Within r2SCAN + SOC, Y3FeC3 (space group Cmcm) is found to have a Fe orbital moment for magnetization along the b axis of 0.027 μ_B. Experiment gives unstrained ZnS (4-layer polytype, P63mc) a volume of 19.81 Å³/atom (diffraction). 4H-zinc monosulfide (+0.5% uniaxial strain parallel to [0001]) was studied in vdW-DF, where its mean atomic volume equals 21.1 Å³ per atom. Within DFT-r2SCAN, In6SbO12 (space group R-3) is found to have a total spin magnetic moment with spin-orbit coupling of 1.00 μB per formula unit. Ca2NiPdZn (space group Imm2) was studied in DFT-r2SCAN, where its free-carrier plasma frequency equals 4.81 eV, its r.m.s. Fermi speed equals 6.21 ×10⁵ m/s, its ρλ equals 13.8 ×10⁻¹⁶ Ω m², its minimum unscreened plasma frequency equals 4.26 eV, its highest plasma frequency ωp in any direction equals 5.52 eV and its electrical resistivity times electron mean free path (ρ·λ) for transport along the best axis equals 10.8 ×10⁻¹⁶ Ω m². Within DFT-r2SCAN, ordered Mg2PtIn0.5Ga0.5 (space group P-6m2) is found to have an average Bader charge of Mg of 1.54 e, an average Bader charge of Pt of -3.05 e, an average Bader charge of In of 0.00 e and an average Bader charge of Ga of -0.05 e. Rb3TlI4 (space group R-3m) was studied in r2SCAN+rVV10, where its magnetization M equals 0.00 μ_B/atom. Within HSE06 + SOC, free holes in Y4C7 (space group P2_1/c) is found to have a S (600 K, doping 1e+18 cm⁻³) of 598 μV/K, a S (600 K, doping 1e+19 cm⁻³) of 402 μV/K, a S (600 K, doping 1e+20 cm⁻³) of 221 μV/K and a S (600 K, doping 1e+21 cm⁻³) of 87 μV/K. Ba3Pt2Zn4 (space group C2/m) was studied in DFT-r2SCAN, where its reflectivity (450 nm) equals 43 %, its reflectivity (550 nm) equals 52 %, its reflectivity (633 nm) equals 56 % and its reflectivity (650 nm) equals 57 %.